r2SCAN meta-GGA gives WCrPt6 (P4/mmm) a mean Bader atomic volume of tungsten of 12.4 Å3, a mean Bader atomic volume of chromium of 10.0 Å3 and a mean Bader atomic volume of platinum of 16.5 Å3.
SG4 predicts that hexagonal Cu3Bi (P63/mmc, hexagonal) has a DOS within ~0.2 eV of E_F of 0.301 states/eV per atom.
DFT (PBEsol) gives a (010) film of Pt2B (about 8 Å thick) a length of lattice vector a of 3.261 Å, a lattice parameter b of 4.242 Å, a mean nearest-neighbour (NN) spacing of 2.110 Å and a geometric thickness (center to center of the outermost atoms) of 7.118 Å.
PET-MAD-S 1.6 (machine-learned potential) gives monoclinic Cu2SiSe3 (P21/c, monoclinic) (-0.75% (001) biaxial strain) a mean atomic volume of 21 A^3/atom.
r2SCAN meta-GGA predicts that orthorhombic ordered In0.5Ga0.5As0.75Sb0.25 (Amm2, orthorhombic) has a lowest zone-center optical phonon frequency (negative if imaginary) of 37.56 cm-1.
DFT (PBEsol) gives tetragonal BeZnSnSiP4 (I-4, tetragonal) an electron effective mass m* of 0.29 m₀.
r2SCAN+rVV10 gives AsPO4 (P21/m) an electron effective mass m_e* at 9° to [101] of 0.96 m₀, an electron effective mass m_e* at 15° to [10−1] of 2.6 m₀ and an electron m* (∥ b) of 3.6 m₀.
r2SCAN meta-GGA gives Sc4RuRh2 (R-3m) a modulus of rigidity (G) of 36.3 GPa, an elastic modulus (E) of 98.6 GPa, a negative ratio of transverse to axial strain of 0.36, a density ρ of 6.22 g cm⁻³, a bulk modulus (K) of 115 GPa and a universal anisotropy index (5G_V/G_R + K_V/K_R − 6) of 1.7.
r2SCAN+rVV10 gives trigonal KCdNpCl6 (P-31c, trigonal) an E_hull of 72 meV/atom, an atomization energy per atom of 3.73 eV atom⁻¹, a density ρ of 3.64 g cm⁻³ and a formation energy with SOC of -2.035 eV atom⁻¹.
r2SCAN+rVV10 predicts that a random alloy of GaTe0.114Se0.886 (P63/mmc) has a mixing energy per atom (ΔE_mix) of 6.2 meV/atom, an interaction parameter of mixing Ω_mix of 0.124 eV per shared site, a density ρ of 5.05 g cm⁻³ and an excess volume relative to Vegard's law of 0.6 %.
r2SCAN meta-GGA gives monoclinic Zr3Ag2Ga4 (C2/m, monoclinic) a real permittivity ε′ at 633 nm of 2.9 and an imaginary relative permittivity (2nk) at 633 nm of 19.
r2SCAN meta-GGA predicts that YMgZn17 (R3m) has a g(E_F) of 0.22 per eV per atom.
r2SCAN+rVV10 predicts that an AlGa3N4(010) [wurtzite (11-20)]/InGaP2(100) [zincblende (110)] junction has a work of separation of 1.21 J/m2, a shortest nearest-neighbour distance across the interface of 1.79 Å and an interface dipole (ID) of -0.380 eV.
r2SCAN meta-GGA gives SrY2PdO6 (P21/c) a stiffness matrix element C11 of 229 GPa, a stiffness matrix element C12 of 105 GPa, a stiffness matrix element C13 of 68.3 GPa, a stiffness matrix element C22 of 278 GPa, a stiffness matrix element C23 of 64.5 GPa and a stiffness matrix element C33 of 138 GPa.
WC gives tetragonal Li2Cd2Ag (P4/m, tetragonal) (remark: doubtful: it includes the strain energy of another functional's geometry) a ΔE_f of -0.2 eV atom⁻¹.
r2SCAN meta-GGA gives cubic Y6Pt13Ga4 (Im-3m, cubic) an intraband plasma frequency of 2.77 eV, a square root of the mean-square Fermi velocity of 4.46 ×10⁵ m/s and a ρλ of 30.3 ×10⁻¹⁶ Ω m².
HSE06+BSE predicts that alpha-N (Pa-3) (at 4.5 GPa) has a lowest direct exciton binding energy of 4.921 eV and an index of refraction at 589 nm (excitons included) of 1.514. When N2 (Pa-3) is measured, the refractive index is 1.252 (film, at 670 nm, 19 K, two-angle laser interferometry).
r2SCAN meta-GGA gives tetragonal ordered LiMg0.5Zn0.5N (I-42d, tetragonal) a density ρ of 3.69 g cm⁻³, a formation energy with respect to competing phases of 0 meV/atom and an atomization energy per atom of 3.24 eV atom⁻¹.
BLYP gives tetragonal Ti2Ru2CoCuAl2 (P-4m2, tetragonal) (ordered P-4m2 structure with 67% unlike-atom pairs) a calculated bandgap of 0.0 eV.
r2SCAN meta-GGA predicts that tetragonal YNi9In2 (P4/mbm, tetragonal) has a mean atomic volume of 13 A^3/atom.
PET-OMAD-S (machine-learned potential) gives tetragonal Pb4MgS3Se2 (I4mm, tetragonal) a C44 of 5.71 GPa and a Poisson's ratio (Voigt–Reuss–Hill average) of 0.327.
r2SCAN meta-GGA predicts that orthorhombic Ba2In3Ge (Pmm2, orthorhombic) has a ΔE_f of -0.6 eV atom⁻¹.
r2SCAN meta-GGA gives Y3HfAl8 (P3m1) a main component V_zz of the EFG tensor at Hf of -2.43 ×10²¹ V/m², a η of the EFG at Hf of 0.00, a magnitude of e²qQ/h at the Hf site of 198 MHz and a position of the highest-frequency peak in the hafnium NQR spectrum of 42.5 MHz.
PET-OMAD-S (machine-learned potential) predicts that rock-salt InSe (Fm-3m) (remark: without LO-TO splitting) has a highest phonon wavenumber at q = 0 (without LO–TO splitting) of 100 cm-1. As measured, InSe (gamma (layered), R3m) has a highest zone-centre phonon of 227 cm⁻¹ (Raman).
r2SCAN meta-GGA predicts that a neutral ruthenium monovacancy in A-site-ordered perovskite LaCu3Ru4O12 (Ru-rich conditions) has a defect formation energy of 1.7 eV.
DFT-LDA gives NiAs-type cobalt arsenide a DOS within ~0.2 eV of E_F of 0.598 states/eV per atom and an average Fermi velocity of 5.038 10⁵ m/s.
r2SCAN+rVV10 predicts that CsLi2I2Cl (Cmcm) has a main component V_zz of the EFG tensor at Cl of -2.85 ×10²¹ V/m², a η of the EFG at Cl of 0.60, a magnitude of e²qQ/h at the Cl site of 5.62 MHz and a position of the highest-frequency peak in the chlorine NQR spectrum of 2.98 MHz.
DFT (PBEsol) gives trigonal LaYCN2O2 (P3m1, trigonal) a lowest zone-center optical phonon frequency (negative if imaginary) of 105.1 cm-1, a one-third of the trace of the high-frequency dielectric tensor of 4.244, a zero-frequency electronic refractive index (directional average) of 2.060 and a refractive index difference n_e − n_o of 0.321.
r2SCAN+SOC gives mobile holes (h⁺) in trigonal cadmium hexacyanoosmate(II) (Cd2Os(CN)6) (P-31m, trigonal) a Seebeck coefficient S at T = 600 K and doping concentration 1e+18 cm⁻³ of 658 μV K⁻¹, a Seebeck coefficient S at T = 600 K and doping concentration 1e+19 cm⁻³ of 460 μV K⁻¹, a Seebeck coefficient S at T = 600 K and doping concentration 1e+20 cm⁻³ of 270 μV K⁻¹ and a Seebeck coefficient S at T = 600 K and doping concentration 1e+21 cm⁻³ of 116 μV K⁻¹.
r2SCAN meta-GGA gives monoclinic RbTl2SbO4 (Cm, monoclinic) a m_e* at 13° from c of 0.48 m₀, an electron m* (∥ b) of 0.97 m₀ and a CB effective mass m_e* at 13° from the a* direction of 1.1 m₀.
r2SCAN meta-GGA gives cubic Ti6In2C (Fm-3m, cubic) an interband contribution to ε_2 at 3 eV of 13 and an interband contribution to ε_2 at 5 eV of 5.4.
r2SCAN meta-GGA gives tetragonal Zr2Ru5InB2 (P4/mbm, tetragonal) a magnitude of e²qQ/h at the In site of 88.1 MHz, a position of the highest-frequency peak in the indium NQR spectrum of 14.7 MHz, a main component V_zz of the EFG tensor at B of 0.22 ×10²¹ V/m², a η of the EFG at B of 0.47, a magnitude of e²qQ/h at the B site of 0.221 MHz and a position of the highest-frequency peak in the boron NQR spectrum of 0.114 MHz.